DFT results

Cs2NaZnF6 [No. 225], at p = 16 GPa | OFR2 | atomic volume 13.1 Å^3/atom
CuGe2Se4 [P-42m] | r2SCAN+rVV10 | calculated electronic band gap 0.00 eV
RbCrCl3 [No. 15] | r2SCAN+U+rVV10 | effective valence band density of states (300 K) 5.3e+20 per cm³ | splitting between the top valence band and the next same-spin band 0.00 eV | separation of the valence-band edges of the two spin channels 0.07 eV
C24H34N2O2Si2 [P-1] | r2SCAN+rVV10 | average Bader charge of N -1.30 e | average Bader charge of H 0.02 e | average Bader charge of Si 3.02 e | average Bader charge of C -0.06 e | average Bader charge of O -1.40 e
AlN, Si_Al-Si_Al pair | PBE0 | (0/2+) charge transition level above the VBM 5.20 eV
half-Heusler TiNiSb | DFT-PBEsol | atomic volume 16.9 Å^3/atom; vs measured: volume 16.92 Å³/atom (diffraction)
monolayer antimonene on Co(0001) | r2SCAN+rVV10 | work per unit area to rigidly separate the interface 1.458 J m⁻² | interlayer distance 2.376 Å | contact work function 5.067 eV | vacuum level shift on adding the 2D layer -0.764 eV
orthorhombic Cu3Sn(001)/tetragonal AlGaAs2(001) [zincblende (100)] junction | r2SCAN+rVV10 | shortest interatomic distance across the interface 2.40 Å | interface dipole Δ -0.05 eV
MgZr3Pt2PdIn2(010) slab [No. 38], slab thickness = 19.6 Å | DFT-r2SCAN | specific surface energy 1.76 J m⁻²
amorphous Ge16Sb19Te22S43 (at.%) | r2SCAN+rVV10 (remark: a learned potential made the glass) | mass density ρ_m 4.18 g/cm3
Na2WOF6 [Cm], (10-1) surface | r2SCAN+U+rVV10 | specific surface energy 0.30 J m⁻²
InxGa1−xAs (x = 0.8125)–In0.5Al0.5As0.5P0.5 heterointerface (substrate: InP(001)) | HSE06+SOC | ΔE_c (In0.5Al0.5As0.5P0.5 relative to In0.8125Ga0.1875As) 0.859 eV | ΔE_v (In0.8125Ga0.1875As relative to In0.5Al0.5As0.5P0.5) 0.495 eV | calculated band gap of In0.8125Ga0.1875As 0.421 eV | calculated band gap of In0.5Al0.5As0.5P0.5 1.78 eV
Ga4V2O9 [P-3c1], at 300 K | r2SCAN+U | third-order force as a percentage of the second-order force for classical thermal displacements 15 | four-phonon share of heat-carrying phonon scattering in per cent 5 | Wigner coherence term as a percentage of total κ_L 17
CsLaMo2O8 [No. 164] | DFT-r2SCAN | formation energy -2.60 eV/atom
nickelblödite (Na2Ni(SO4)2·4H2O) | r2SCAN+U | onset of opposite-spin states below the top of the valence band 0.07 eV | width of the fully spin-polarized energy window above the CBM 0.94 eV
ZnCd4Se5 [No. 82] | DFT (LDA) | effective mass of electrons 0.04 mₑ